Values from experiment

composition, source, formation enthalpy [kJ/mol]
V2PbO6 (Pnma), experimental, -1840
"BiTeI (P3m1, 298 K)", experimental, -83